{"compound": "InScN2", "space_group": "P-4m2", "method": "DFT (PBEsol)", "remark": "without LO-TO splitting", "highest Γ-point phonon frequency [cm^-1]": 589}
{"compound": "GaScYN3", "space_group": "P3m1", "method": "DFT (PBEsol)", "remark": "without LO-TO splitting", "highest Γ-point phonon frequency [cm^-1]": 613}
{"compound": "zinc-blende ZnS", "space_group": "F-43m", "method": "PET-OMAD-S (machine-learned potential)", "remark": "without LO-TO splitting", "highest Γ-point phonon frequency [cm^-1]": 278, "lab value": "highest zone-centre phonon = 277 cm⁻¹ (Raman scattering at room temperature)"}
{"compound": "MoWN", "space_group": "R3m", "method": "r2SCAN meta-GGA", "remark": "without LO-TO splitting", "highest Γ-point phonon frequency [cm^-1]": 631}
{"compound": "Hg2ZnTe3", "space_group": "I-4m2", "method": "Stillinger-Weber (force field)", "remark": "without LO-TO splitting", "highest Γ-point phonon frequency [cm^-1]": 258}
{"compound": "pyrite FeS2", "space_group": "Pa-3", "method": "DFT (PBEsol)", "remark": "without LO-TO splitting", "highest Γ-point phonon frequency [cm^-1]": 441, "lab value": "highest zone-centre phonon = 430 cm⁻¹ (pyrite, cubic, single crystal, 300 K, micro-Raman)"}
{"compound": "MoWS4", "space_group": "P-6m2", "system": "(0001) in-plane biaxial strain of +2%", "method": "GFN1-xTB (tight binding)", "remark": "doubtful: it relaxed to a cell whose proportions differ from the given one's by over 8%; without LO-TO splitting", "highest Γ-point phonon frequency [cm^-1]": 431}
{"compound": "GaBP2", "space_group": "P3m1", "method": "MACE-MPA-0 (machine-learned potential)", "remark": "without LO-TO splitting", "highest Γ-point phonon frequency [cm^-1]": 517}
{"compound": "nickeline (nickel arsenide)", "system": "under an applied pressure of 4 GPa", "method": "PET-OMAD-S (machine-learned potential)", "remark": "without LO-TO splitting", "highest Γ-point phonon frequency [cm^-1]": 314}
{"compound": "TaHf2C2N", "space_group": "P-3m1", "method": "r2SCAN meta-GGA", "remark": "without LO-TO splitting", "highest Γ-point phonon frequency [cm^-1]": 639}
{"compound": "strontium iodide", "space_group": "Fm-3m", "method": "DFT (PBEsol)", "remark": "without LO-TO splitting", "highest Γ-point phonon frequency [cm^-1]": 89}
{"compound": "HfNbC2", "space_group": "P-3m1", "method": "SevenNet-l3i5 (machine-learned potential)", "remark": "without LO-TO splitting", "highest Γ-point phonon frequency [cm^-1]": 631}
{"compound": "Mg2HgSSe2", "space_group": "I-4m2", "method": "PET-OMat-S (machine-learned potential)", "remark": "without LO-TO splitting", "highest Γ-point phonon frequency [cm^-1]": 302}
{"compound": "TiZr2TaN4", "space_group": "P4/mmm", "method": "DFT (PBEsol)", "remark": "without LO-TO splitting", "highest Γ-point phonon frequency [cm^-1]": 572}
{"compound": "Si2As2O", "space_group": "Cmc2_1", "method": "PET-OMAD-S (machine-learned potential)", "remark": "without LO-TO splitting", "highest Γ-point phonon frequency [cm^-1]": 845}
{"compound": "zinc-blende InP", "space_group": "F-43m", "system": "-1% uniaxial strain along [111]", "method": "PET-OMat-S+D3(BJ) (machine-learned potential)", "remark": "without LO-TO splitting", "highest Γ-point phonon frequency [cm^-1]": 299, "lab value": "unstrained InP (zincblende, F-43m): highest zone-centre phonon = 308.2 cm⁻¹ (4.2 K, quoted from earlier work)"}
{"compound": "Nb2TaWC4", "space_group": "P4/mmm", "method": "DFT (PBEsol)", "remark": "without LO-TO splitting", "highest Γ-point phonon frequency [cm^-1]": 620}
{"compound": "AlNaSiO4", "space_group": "P1", "method": "r2SCAN+rVV10", "remark": "without LO-TO splitting", "highest Γ-point phonon frequency [cm^-1]": 1107}
{"compound": "AuLiS", "space_group": "Cmcm", "method": "r2SCAN+rVV10", "remark": "without LO-TO splitting", "highest Γ-point phonon frequency [cm^-1]": 413}
{"compound": "AlNbWC", "space_group": "P-6m2", "method": "r2SCAN meta-GGA", "remark": "without LO-TO splitting", "highest Γ-point phonon frequency [cm^-1]": 651}
{"compound": "rhombohedral bismuth(III) telluride", "space_group": "R-3m", "method": "r2SCAN+rVV10", "remark": "without LO-TO splitting", "highest Γ-point phonon frequency [cm^-1]": 146, "lab value": "highest zone-centre phonon = 138.7 cm⁻¹ (rhombohedral tetradymite-type, single crystal, 15 K, polarized Raman)"}
{"compound": "SnAg", "space_group": "P-3m1", "system": "constrained to the AgAl lattice", "method": "DFT (PBEsol)", "remark": "without LO-TO splitting", "highest Γ-point phonon frequency [cm^-1]": 262}
{"compound": "NbTlOI4", "space_group": "C2", "method": "r2SCAN+rVV10", "remark": "without LO-TO splitting", "highest Γ-point phonon frequency [cm^-1]": 673}
{"compound": "matlockite-type SrFCl", "method": "PET-OMAD-S (machine-learned potential)", "remark": "without LO-TO splitting", "highest Γ-point phonon frequency [cm^-1]": 305}
{"compound": "calcium metatantalate", "space_group": "P-31m", "method": "HSE06 hybrid DFT", "remark": "without LO-TO splitting", "highest Γ-point phonon frequency [cm^-1]": 777}
{"compound": "RhAl3", "space_group": "Pm-3m", "method": "PET-OMAD-S (machine-learned potential)", "remark": "without LO-TO splitting", "highest Γ-point phonon frequency [cm^-1]": 377}
{"compound": "RhMo3", "space_group": "P-6m2", "method": "DFT (PBEsol)", "remark": "without LO-TO splitting", "highest Γ-point phonon frequency [cm^-1]": 239}
{"compound": "Al5WNbTi", "space_group": "P4/mmm", "method": "PET-MAD-S 1.6 (machine-learned potential)", "remark": "without LO-TO splitting", "highest Γ-point phonon frequency [cm^-1]": 335}
{"compound": "diamond (carbon)", "method": "DFT (PBEsol)", "remark": "without LO-TO splitting", "highest Γ-point phonon frequency [cm^-1]": 1306, "lab value": "highest zone-centre phonon = 1332 cm⁻¹ (diamond, single crystal, Raman)"}
{"compound": "Al5W", "space_group": "P6_322", "method": "PET-OMAD-S (machine-learned potential)", "remark": "without LO-TO splitting", "highest Γ-point phonon frequency [cm^-1]": 393}
{"compound": "Zn2CaAs2", "space_group": "P-3m1", "method": "DFT (PBEsol)", "remark": "without LO-TO splitting", "highest Γ-point phonon frequency [cm^-1]": 214}
{"compound": "MgHgSe2", "space_group": "P-4m2", "method": "DFT (PBEsol)", "remark": "without LO-TO splitting", "highest Γ-point phonon frequency [cm^-1]": 278}